Experimental results

When BaGd2PdO5 (P4/mbm, 18 atoms per cell, diffraction) is measured, the unit cell volume is 256 Å³. When FeH9C5N2Cl4 (P21, 42 atoms per cell, 300 K, diffraction) is measured, the unit cell volume is 600 Å³. Researchers measured SmInAu (P-62m, Z = 3, diffraction) and found that its unit cell volume is 208 Å³. When YB2 (AlB2 type, P6/mmm, 3 atoms per cell) is measured, the unit cell volume is 36 Å³. When NdCoB5O10 (P21/c, Z = 4, diffraction) is measured, the unit cell volume is 623 Å³. Researchers measured C8H7BrO2 (P21, Z = 2, 298 K, diffraction) and found that its unit cell volume is 397 Å³. Researchers measured BH5C5NOF3 (P-1, 32 atoms per cell, 93 K, diffraction) and found that its unit cell volume is 325 Å³. Researchers measured K2Cd2S3O12 (P212121, Z = 4, diffraction) and found that its unit cell volume is 1070 Å³. When C9H7FeO4 (P-1, 42 atoms per cell, 150 K, diffraction) is measured, the unit cell volume is 426 Å³. When CoAsS (cobaltite, P213, 12 atoms per cell) is measured, the unit cell volume is 173 Å³. When C12H9BrN2 (P-1, Z = 2, 293 K, diffraction) is measured, the unit cell volume is 521 Å³. When NaNbCu2S4 (Ama2, Z = 4, 293 K, diffraction) is measured, the unit cell volume is 760 Å³.